Calculated properties

At the MACE-MPA-0 (machine-learned potential) level, intermetallic RhCuAl2 (No. 123) shows a shear modulus (Hill average) of 64.85 GPa, a Young's modulus (Hill average) of 170.2 GPa, an elastic constant C11 of 195.2 GPa, an elastic constant C12 of 126.5 GPa, an elastic constant C13 of 124.1 GPa and an elastic constant C33 of 222.7 GPa.

When unstrained CaC2 (P-1) is measured, the volume is 16.32 Å³/atom (diffraction). At the GGA-PBEsol level, CaC2 (calcium carbide) (No. 139) (+2.4% biaxial strain in the (100) plane) shows a volume of 16.0 Å³ per atom.

According to r²SCAN, Rb7CaLu6F27 (rubidium calcium lutetium fluoride) (No. 44) (remark: without LO-TO splitting) has a top optical phonon of 545 cm⁻¹.

According to GGA-PBEsol, Ba3MnSbF5 (No. 129) has a volume of 20.8 Å³ per atom.

At the r²SCAN+rVV10 level, Rb2Hg3Te4 (rubidium mercury telluride) (No. 132) shows a net moment of 0.00 μB per atom.

At the LDA level, a sheet of HfS2 (P63mc) (1 layer) shows a cleavage energy of 0.17 J/m².

According to r²SCAN, Mn2GeO6 (No. 4) has a density of 5.56 g/cm³, an energy above competing phases of 4 meV/atom and a cohesive energy of 4.98 eV/atom.

According to r²SCAN+rVV10, ordered Rb0.5K0.5F3 (No. 97) has a change of the mean refractive index with pressure of 20.39 10⁻³ per GPa, a largest acousto-optic figure of merit for longitudinal sound of 43.55 10⁻¹⁵ s³/kg and a largest Brillouin figure n⁷p²/ρv of 958.1 10⁻⁹ m² s/kg.